Simulation summary

Task: estimate the a hybrid's calculation of manganese's light (HSE06 ΔSCF on r²SCAN+U's structure, scaled to measurement) result for CaAs2O6 [P-31m].
Answer: photon energy of Mn(II) emission 2.428 eV

Q: What does a hybrid's calculation of manganese's light (HSE06 ΔSCF on r²SCAN+U's structure, scaled to measurement) give for ZnK2I4 [P21/m]?
A: The photon energy of Mn(II) emission is 2.19 eV.